Task: estimate the DFT-r2SCAN result for monoclinic nickel copper silicide NiCuSi (#11).
Answer: 3d-projected electron count per Ni site in the occupied bands 8.9, DOS-weighted average of E − EF over occupied Ni 3d states -2.65 eV, 3d-projected electron count per Cu site in the occupied bands 9.7, DOS-weighted average of E − EF over occupied Cu 3d states -3.85 eV, 3p-projected electron count per Si site in the occupied bands 3.1 and DOS-weighted average of E − EF over occupied Si 3p states -4.59 eV

Task: estimate the DFT-HSE06 result for monoclinic C18H16ClNO (#4).
Answer: calculated Eg^dir 4.27 eV and calculated energy gap including spin-orbit interaction 4.17 eV

Task: estimate the DFT-HSE06 result for triclinic ruthenium niobium oxide RuNbO5 (#2).
Answer: calculated Eg^dir 1.99 eV

Q: What does r²SCAN+U give for triclinic MnNpO4(OH)2 (#2)?
A: The μ_0M_s is 0.43 T.

Q: What does HISS give for Y2Co2Ga (P4/mbm) (remark: doubtful: it relaxed to a cell whose proportions differ from the given one's by over 8%)?
A: The density of states N(E) averaged over approximately EF ± 0.4 eV is 0.412 states/eV per atom, the spin polarization around the Fermi energy is -11.98 % and the maximum atom-resolved spin moment is 1.829 μB.

Q: What does r²SCAN + SOC give for electrons in Ag4P2S7 (C2/c)?
A: The Seebeck coefficient (1e+18 cm⁻³ doping, 600 K) is -612 μV K⁻¹, the Seebeck coefficient (1e+19 cm⁻³ doping, 600 K) is -414 μV K⁻¹ and the Seebeck coefficient (1e+20 cm⁻³ doping, 600 K) is -220 μV K⁻¹.

Q: What does DFT-r2SCAN give for tetragonal strontium palladium gallium antimonide SrPd2GaSb (#129)?
A: The R at λ = 450 nm is 44 %, the R at λ = 550 nm is 55 %, the R at λ = 633 nm is 63 % and the R at λ = 650 nm is 64 %.

Task: estimate the r²SCAN+rVV10 result for amorphous Ga83Zr17 oxide (remark: a learned potential made the glass).
Answer: volumetric mass density 5.26 g cm⁻³

Q: What does r²SCAN + SOC give for orthorhombic lanthanum iridium oxide LaIrO3 (#62) (remark: The undoped crystal's own electrons and holes change the coefficient by 10 μV/K or more up to 10¹⁹ per cm³ at 900 K, and the second set's often at heavier doping and lower temperature too. Those values hang on the gap, and on giving electrons and holes the same relaxation time. r2SCAN usually makes a gap too narrow. HSE06 gives these bands a gap of 2.16 eV)?
A: The undoped electrical conductivity over relaxation time at 600 K is 0.00044 ×10¹⁸ per Ω m s and the undoped electrical conductivity over relaxation time at 900 K is 0.024 ×10¹⁸ per Ω m s.

Q: What does DFT-HSE06 give for tetragonal Ti-Ta-In compound Ti3TaIn2 (#123) (5 GPa) (remark: without LO-TO splitting)?
A: The highest optical phonon frequency at Γ is 268 1/cm.

Task: estimate the DFT-r2SCAN result for triclinic sodium beryllium oxide Na6Be8O11 (#2).
Answer: εs 9.7

Q: What does rev-vdW-DF2 give for hexagonal tin iron germanide SnFe3Ge2 (#191) (-1.5% strain applied along the [11-20] axis)?
A: The total magnetic moment per atom is 0.65 μ_B/atom.

Q: What does r²SCAN+U give for spinel MnGa2O4?
A: The average linear thermal expansivity at room temperature is 6.7 ppm/K, the mean coefficient of linear thermal expansion from 300 to 1000 K is 8.2 ppm/K, the full-QHA average linear expansion coefficient α at room temperature is 6.8 ppm/K, the thermodynamic Gruneisen parameter (300 K) is 1.24, the thermal pressure coefficient at room temperature is 3.6 MPa/K and the zero-point volume expansion is 0.76 % of volume.

Q: What does HSE06 + SOC give for free carriers (electrons) in orthorhombic copper oxide Cu2O (#74)?
A: The Seebeck coefficient (1e+18 cm⁻³ doping, 300 K) is -264 μV K⁻¹, the Seebeck coefficient (1e+19 cm⁻³ doping, 300 K) is -101 μV K⁻¹ and the Seebeck coefficient (1e+20 cm⁻³ doping, 300 K) is -31 μV K⁻¹.

Q: What does DFT-r2SCAN give for cubic Zr-W-Fe compound ZrWFe4 (#216)?
A: The 4d-projected electron count per Zr site in the occupied bands is 3.2, the DOS-weighted average of E − EF over occupied Zr 4d states is -2.35 eV, the 5d-projected electron count per W site in the occupied bands is 5.1, the DOS-weighted average of E − EF over occupied W 5d states is -2.05 eV, the 3d-projected electron count per Fe site in the occupied bands is 6.7 and the DOS-weighted average of E − EF over occupied Fe 3d states is -2.58 eV.

Q: What does rMS-RPBEl give for Hf2Ga2C (R-3m)?
A: The formation energy is -0.59 eV/atom.

Q: What does DFT-r2SCAN give for La2SnF8 (C2/m)?
A: The G is 31.5 GPa, the elastic modulus (E) is 82.8 GPa, the Poisson ratio (ν) is 0.31, the crystal density is 5.79 g cm⁻³, the bulk modulus B is 59.4 GPa and the universal anisotropic index is 2.1.

Task: estimate the DFT-r2SCAN result for hexagonal Zr3NiRhCuAl3 (#174).
Answer: maximum ρλ over the transport axes 165 ×10⁻¹⁶ Ω m²

Q: What does PET-OMat-S (machine-learned potential) give for AgIn4I5 (R-3m)?
A: The volume per atom is 39.9 Å³/atom.

Task: estimate the DFT-r2SCAN result for trigonal Pb2CdS2Se (#164) (3 GPa).
Answer: cell length a 4.086 Å, c lattice constant 10.04 Å, crystal density 7.662 g cm⁻³, mean nearest-neighbour (NN) spacing 2.855 Å, distance from cadmium to the closest atom in its first coordination shell 2.753 Å and first-shell Cd bond distance (max.) 2.753 Å

Q: What does MACE-MPA-0 (a learned potential that was trained on PBE), at its own relaxed structure and not DFT's give for cubic Co-Fe-Ga compound Co2FeGa (#225)?
A: The formation energy is -0.23 eV/atom.
In experiments on it, the formation enthalpy is -103 kJ/mol (at 298 K, by direct synthesis calorimetry).

Task: estimate the r²SCAN+U result for tetragonal Li2CeCmMo4O16 (#81).
Answer: NN Mo–O separation 1.77 Å, NN Li–O separation 2.27 Å, shortest Cm–O bond length 2.41 Å and NN Ce–O separation 2.47 Å

Task: estimate the DFT-r2SCAN result for a (2-21)-oriented surface of triclinic calcium zirconium nitride Ca4ZrN4 (#2) (Ca4ZrN4 termination above Ca4ZrN4, from the bulk band edges).
Answer: surface ionization energy 2.76 eV

Task: estimate the PET-OMat-S (machine-learned potential) result for rhombohedral tin lead silicide Sn4PbSi3 (#160) (remark: without LO-TO splitting).
Answer: highest optical phonon frequency at Γ 420 1/cm

Q: What does r²SCAN+rVV10 with HSE06 band edges give for the Fm-3m Au(111)/P-3m1 CaMg2N2(0001) interface (remark: this method failed a lab check: a barrier's change between two metals on one substrate)?
A: The Ec − EF at the interface is 2.74 eV and the EF − Ev at the interface is 0.57 eV.

Task: estimate the DFT-r2SCAN result for tetragonal Ba-Ir-Au-Sn compound Ba2IrAu3Sn4 (#115).
Answer: calculated energy band gap 0.00 eV

Task: estimate the DFT-HSE06 result for O 1s core electrons in orthorhombic Sr3GeO (#62).
Answer: binding energy relative to the valence band maximum 529.04 eV

Task: estimate the DFT-r2SCAN result for Mg2RuH6 (Fm-3m) (remark: has imaginary modes).
Answer: min. phonon freq. (imag. as negative) -212 1/cm and maximum phonon frequency 2053 1/cm

Task: estimate the DFT-r2SCAN result for TiCo4Si2 (P42/mnm).
Answer: total magnetic moment per atom 0.88 μ_B/atom

Q: What does r²SCAN+rVV10 with HSE06 band edges give for Tb substituting for Mg (Tb_{Mg}) in rhombohedral ordered MgTe0.25Se0.75 (#160) (at (0, 0, 0.49), Wyckoff 3a) (remark: further charges may be stable)?
A: The emission linewidth at room temperature for hole capture by the 0 charge state is 0.50 eV.

Task: estimate the r²SCAN+D4 result for orthorhombic molybdenum antimonide MoSb3 (#64).
Answer: volume per atom 22.9 Å³/atom

Task: estimate the r²SCAN+rVV10 result for monoclinic potassium mercury fluoride KHg2F6 (#12).
Answer: volume per atom 18.8 Å³/atom